1. B1 HfN: RPBE formation energy -1.56 eV per atom [measured: formation enthalpy -368.84 kJ/mol (298 K)]
2. V3CoB2 (space group Amm2): DFT-PBE formation energy -0.59 eV per atom
3. cobalt zinc carbide (Co₁₂Zn₄C₃) (space group P4/mmm): DFT-r2SCAN formation energy 0.11 eV per atom
4. Rb2LiYBr6 elpasolite (space group Fm-3m): DFT-r2SCAN formation energy -2.04 eV per atom
5. potassium molybdenum chloride (KMoCl₃) (space group C2/m): r2SCAN+U+rVV10 formation energy -1.48 eV per atom
6. vanadium copper phosphide (VCuP) (space group Pnma): DFT-r2SCAN formation energy -0.47 eV per atom
7. ZnCaNBr (space group Cmcm): DFT-r2SCAN formation energy -1.22 eV per atom
8. CoPS (space group Pca2₁): DFT-r2SCAN formation energy -0.61 eV per atom
9. hafnium bismuth hydride (Hf₂BiH₂) (space group P3̄m1): rev-vdW-DF2 formation energy -0.21 eV per atom
10. Ta₂CAs (space group P6₃/mmc): DFT-r2SCAN formation energy -0.60 eV per atom
11. scandium indium nitride (ScInN₂) (space group P3m1): MACE-MPA-0 (machine-learned potential) formation energy -0.82 eV per atom
12. SbAuPdSn (space group P3m1): DFT (LDA) formation energy -0.35 eV per atom
13. SrSn2Br2F4 (space group I4/mmm): r2SCAN+rVV10 formation energy -2.51 eV per atom
14. lithium tin nitride (LiSnN) (space group P6₃mc): optB86b-vdW formation energy -0.29 eV per atom
15. Y₂S₃O₁₂ (space group Pbcn): DFT-r2SCAN formation energy -2.32 eV per atom [measured: Y2S3O12 (phase not stated): formation enthalpy -3952 kJ/mol (298 K)]
16. Al₂GaBN₄ (space group I4̄2m): DFT-PBEsol formation energy -1.10 eV per atom
17. ZrCr2H (space group C2/m): DFT-PBE formation energy -0.08 eV per atom
18. sodium dysprosium titanium oxide (NaDyTi₂O₆) (space group P2₁/m): DFT-r2SCAN formation energy -3.35 eV per atom
19. magnesium iron hydride (Mg₂FeH₆) (space group P3̄m1): DFT-r2SCAN formation energy -0.19 eV per atom [measured: Mg2FeH6 (Fm-3m): formation enthalpy -232 kJ/mol (from the van 't Hoff equation)]
20. Hf2Pd (space group I4/mmm): DFT-PBE formation energy -0.52 eV per atom
21. BeTiN2 (space group P21/c): r2SCANh formation energy -1.38 eV per atom
22. barium titanium lead oxide (Ba₂TiPbO₆) (space group Fm3̄m): revPBE formation energy -2.32 eV per atom
23. thallium copper sulfide (TlCuS) (space group P4/nmm): DFT-r2SCAN formation energy -0.34 eV per atom [measured: formation enthalpy -88.31 kJ/mol (298 K, EMF of cells with a Cu+ solid electrolyte)]
24. UAsN (space group P4/nmm): DFT-PBEsol formation energy -1.06 eV per atom